Simulation summary

When LiPdCrO4 (space group Imma) is calculated with r2SCAN+U, the net magnetization is 0.1 μ_B/atom.

We ran r2SCAN+rVV10 on a-Si₀.₆₈B₀.₂₂Mg₀.₁O₀.₄₄₂N₀.₈₉₈ (remark: a learned potential made the glass) and found that its harmonic specific heat at 100 K is 0.201 kJ/(kg K), its harmonic specific heat at 150 K is 0.360 kJ/(kg K), its harmonic specific heat at 200 K is 0.505 kJ/(kg K), its harmonic specific heat at 250 K is 0.632 kJ/(kg K), its harmonic specific heat at 300 K is 0.741 kJ/(kg K) and its harmonic specific heat at 400 K is 0.907 kJ/(kg K).

When Mg1 Mn5 O24 P6 Ti1 (space group P1) is calculated with r2SCAN+U, the second-order elastic constant C44 is 49.6 GPa, the second-order elastic constant C55 is 33.3 GPa, the second-order elastic constant C66 is 41.4 GPa, the second-order elastic constant C14 is 2.0 GPa, the second-order elastic constant C15 is -2.7 GPa and the second-order elastic constant C16 is 12.5 GPa.

When Fe2IrSi (space group P4mm) is calculated with r2SCAN meta-GGA, the reflectance trough wavelength is 450 nm and the reflectivity at the dip is 47 %.

We ran r2SCAN + SOC on Cr1 Nb2 S6 (space group C2/m) and found that its spin-only saturation magnetization μ₀M_s is 0.17 T.

When Ba1 Cu1 Mg3 (space group Pm3̄m) is calculated with r2SCAN meta-GGA, the reflectivity at 450 nm is 59 %, the reflectivity at 550 nm is 55 %, the reflectivity at 633 nm is 56 % and the reflectivity at 650 nm is 55 %.

We ran r2SCAN+rVV10 on half-Heusler LiMgBi and found that its energy spacing of the two uppermost valence bands is 0.00 eV.

When a S substitutional on O (SO) in litharge (PbO) is calculated with r2SCAN+rVV10 with HSE06 band edges (remark: further charges may be stable), the (2+/0) level relative to the valence band maximum is 0.21 eV and the (2+/0) level's depth below the conduction band minimum is 1.68 eV.

When LaRhPdSn2 (space group P21/m) is calculated with HSE06 hybrid DFT, the calculated band gap is 0.0 eV.

We ran r2SCAN with HSE06 band edges on a B substitutional on C (BC) in C1 Ho2 N6 Si4 (space group P2₁/c) (in the growth regime where the defect forms most readily) and found that its defect formation energy ΔHD,q (q = 0, EF = EV) is 2.28 eV and its defect formation energy ΔHD,q (q = -1, EF = EV) is 3.54 eV.

We ran r2SCAN+rVV10 on the (101̄1) Ge4 Pd3 surface (space group R3̄m) and found that its E_surf is 1.0 J/m².

We ran r2SCAN meta-GGA on In11 La3 Pd1 (space group P4/mmm) and found that its formation enthalpy is -0.6 eV/atom.

We ran HSE06 hybrid DFT on SrAg2Se2 (space group P-3m1) and found that its calculated band gap is 1.5 eV.

We ran r2SCAN+D3(BJ) on C₅H₅Br₅ (space group P2₁/c) (at p = 8 GPa) and found that its volume is 13 Å^3/atom. In the lab, C5H5Br5 (P21/c) at ambient pressure shows a volume of 16.50 Å³/atom (150 K, diffraction).

When Hg1 Se1 Sn1 (space group P3m1) is calculated with r2SCAN+rVV10, the interband imaginary permittivity ε″ at 3 eV is 23 and the interband imaginary permittivity ε″ at 5 eV is 5.2.

We ran HSE06 hybrid DFT on Al1 Nb1 Ti1 (space group P6₃/mmc) (applied [112̄0]–[11̄00] shear of +1.2%) and found that its minimum optical phonon frequency ω_min at the Γ point (imaginary modes negative) is 127.3 1/cm.

When Te3 Tl2 (space group Cc) is calculated with DFT (PBEsol), the unit cell dimension a is 11.781 Å, the cell parameter along the b axis is 6.624 Å, the length of lattice vector c is 10.128 Å and the lattice parameter β is 122.37 deg.

We ran HSE06 hybrid DFT on the H interstitial (Hᵢ) in P1 Sr1 Te3 (space group P2₁/c) and found that its (1+/1-) level relative to the valence band maximum is 1.01 eV and its (1+/1-) level's depth below the conduction band minimum is 0.84 eV.

We ran HSE06 hybrid DFT on CaGeTe2 (space group Pm) and found that its calculated largest Eg near the Fermi energy is 1.347 eV and its calculated E_LUMO − E_HOMO is 1.347 eV.

When Be1 F4 K2 (space group Pnma) is calculated with r2SCAN meta-GGA, the mean Bader charge on potassium atoms is 0.90 e, the mean Bader charge on beryllium atoms is 1.78 e and the mean Bader charge on fluorine atoms is -0.89 e.

We ran r2SCAN meta-GGA on Au4 In1 Y2 Zn3 (space group P4̄m2) and found that its Y-4d N(EF) per eV per Y atom is 1.00, its Au-5d N(EF) per eV per Au atom is 0.084, its Zn-3d N(EF) per eV per Zn atom is 0.010, its In-5s N(EF) per eV per In atom is 0.057 and its In-5p N(EF) per eV per In atom is 0.73.

We ran r2SCAN meta-GGA on the (102) Cu1 S2 Sm1 surface (space group P2₁/c) (Cu-terminated, with Sm beneath) and found that its outward displacement of the outermost Cu atoms relative to the slab centre is -0.90 Å.

We ran HSE06 hybrid DFT on F4 Mg1 O8 V4 (space group P1) and found that its calculated lowest direct bandgap is 2.46 eV.

We ran r2SCAN+rVV10 on Cu3 Fr1 K2 P2 (space group R3̄m) and found that its E above hull is 0.0 meV/atom, its crystallographic density Dx is 4.71 g/cm^3 and its energy of formation including the spin-orbit interaction is -0.398 eV/atom.

We ran r2SCAN+rVV10 on tetragonal Zr₃GeO₈(001) grown on hexagonal CdS(112̄0) and found that its work of separation is 0.566 J/m² and its shortest interatomic distance across the interface is 2.32 Å.

We ran Boltzmann equation in r2SCAN on Al2 Br1 Ga1 Na4 O12 Si3 (space group Cc) and found that its relative coherence contribution to the lattice thermal conductivity at 300 K (BTE, r2SCAN) is 18.25 % and its mode-averaged phonon linewidth normalized by frequency at 300 K with the r2SCAN meta-GGA is 2.5 %.

When Ba5 O11 Pt2 (space group C2/c) is calculated with r2SCAN meta-GGA, the compression modulus is 90 GPa.

When amorphous 64Al₂O₃–36Y₂O₃ (mol%) is calculated with r2SCAN+rVV10 (remark: a learned potential made the glass), the mass density ρm is 3.96 g/cm^3.

When Mn4 O10 V1 (space group P4₂/mnm) is calculated with r2SCAN+U, the calculated lowest direct bandgap is 0.85 eV.

We ran DFT-LDA on C7H3BrN4 (space group P21) (at 1.5 GPa) and found that its calculated band gap is 2.4 eV.

We ran r2SCAN+rVV10 on BaIn2Se4 (space group Cccm) and found that its In NQCC (absolute value) is 115 MHz and its highest In NQR frequency is 18.8 MHz.

When Ca1 H1 K1 S1 (space group R3m) is calculated with DFT (PBEsol), the volume is 23 Å^3/atom.